Calculated properties

Task: estimate the r2SCAN+U result for Sr4CmTi5O15 (space group C2/m).
Answer: density of states at the Fermi level 0.14 per eV per atom

Q: What does r2SCAN meta-GGA give for Sc7C2Bi3 (space group Cmmm)?
A: The number of 6p electrons per bismuth atom in filled states is 3.9 and the Bi 6p-band center vs. EF (occupied states) is -3.51 eV.

Q: What does r2SCAN meta-GGA give for FeGa8B8F31 (space group P1)?
A: The formation energy per atom is -2.47 eV atom⁻¹.

Q: What does r2SCAN with spin–orbit coupling give for electron transport in BiSrO3 (space group R3)?
A: The S (300 K, doping 1e+18 cm⁻³) is -720 μV K⁻¹, the S (300 K, doping 1e+19 cm⁻³) is -522 μV K⁻¹, the S (300 K, doping 1e+20 cm⁻³) is -326 μV K⁻¹ and the S (300 K, doping 1e+21 cm⁻³) is -146 μV K⁻¹.

Q: What does r2SCAN meta-GGA give for Ca2Si9B36C (space group Cm)?
A: The vibrational free energy F_vib at T = 50 K is 112 meV atom⁻¹, the vibrational free energy F_vib at T = 100 K is 111 meV atom⁻¹, the vibrational free energy F_vib at T = 200 K is 109 meV atom⁻¹, the vibrational free energy F_vib at T = 298 K is 102 meV atom⁻¹, the vibrational free energy F_vib at T = 600 K is 55 meV atom⁻¹ and the vibrational free energy F_vib at T = 1000 K is -56 meV atom⁻¹.

Q: What does HSE06 hybrid DFT give for Cu3RbF6 (space group C2)?
A: The maximum absolute site-projected moment within Cu spheres is 0.60 μB.

Q: What does r2SCAN with spin–orbit coupling give for electron transport in SnTiS3 (space group Pnma) (remark: The undoped crystal's own electrons and holes change the coefficient by 10 μV/K or more up to 10¹⁹ per cm³ at 600 K and up to 10²⁰ at 900 K, and the second set's often at heavier doping and lower temperature too. Those values, of which some even have their sign reversed, hang on the gap, and on giving electrons and holes the same relaxation time. r2SCAN usually makes a gap too narrow. HSE06 gives these bands a gap of 0.82 eV)?
A: The S (300 K, doping 1e+18 cm⁻³) is -604 μV K⁻¹, the S (300 K, doping 1e+19 cm⁻³) is -409 μV K⁻¹, the S (300 K, doping 1e+20 cm⁻³) is -217 μV K⁻¹ and the S (300 K, doping 1e+21 cm⁻³) is -63 μV K⁻¹.

Q: What does r2SCAN+rVV10 give for the Cu2MgSiS4(010)/tetragonal PbTiO3(100) interface?
A: The W_sep is 0.584 J/m², the shortest film–substrate distance is 1.99 Å and the interfacial dipole is 0.308 eV.

Q: What does r2SCAN meta-GGA give for SnIrBaGe (space group P4/nmm)?
A: The resistivity–mean free path product along the worst axis is 97.4 ×10⁻¹⁶ Ω m².

Task: estimate the r2SCAN meta-GGA result for amorphous Ni53Fe17Co16B14 alloy (remark: a learned potential made the glass; some cells are partly ordered).
Answer: harmonic vibrational heat capacity per unit mass at 500 K 0.461 J/(g K) and harmonic vibrational heat capacity per unit mass at 600 K 0.468 J/(g K)

Task: estimate the r2SCAN meta-GGA result for Sc6SbAs2Te3 (space group C2/m).
Answer: abs. cross section per particle volume (small sphere in water, 400–700 nm) 12 μm²/μm³ and abs. cross section per particle volume (small sphere in water, 700–1350 nm) 9.6 μm²/μm³

Task: estimate the r2SCAN with HSE06 band edges result for interstitial Cu in magnesite (MgCO3) (space group R-3c) (remark: further charges may be stable).
Answer: unpaired electron count at charge +2 1, unpaired electron count at charge +1 0.00, unpaired electron count at charge 0 1 and unpaired electron count at charge -1 0.00

Q: What does HSE06 hybrid DFT give for Cl on Te's site next to a vacancy of Te in zinc-blende CdTe (space group F-43m)?
A: The pair binding energy (energy cost of separating the pair) for p-type limit, EF = Ev is -0.51 eV.

In the lab, CrO2 (P42/mnm) shows a highest zone-centre phonon of 682 cm⁻¹ (polarized Raman spectroscopy).
Q: What does r2SCAN meta-GGA give for fluorite-type CrO2 (remark: without LO-TO splitting)?
A: The highest Γ-point phonon frequency is 630 cm⁻¹.

Experimentally, Fe2NiO4 (Fd-3m) has an ordered moment of 4.73 μB (for Fe, octahedral site, neutron diffraction).
Task: estimate the PBEsol with its own U and V result for inverse spinel Fe2NiO4 (space group Imma) (using the r2SCAN+U-optimized structure).
Answer: spin moment per Fe atom 3.90 μB

Task: estimate the PBEsol+DMFT at 600 K result for Cu2Li3O4 (space group C2/m).
Answer: smaller of the magnetic-ion shares of the valence and conduction band edge states in DMFT, taken as 0 when no gap exists or a wide band sets it 0.00 %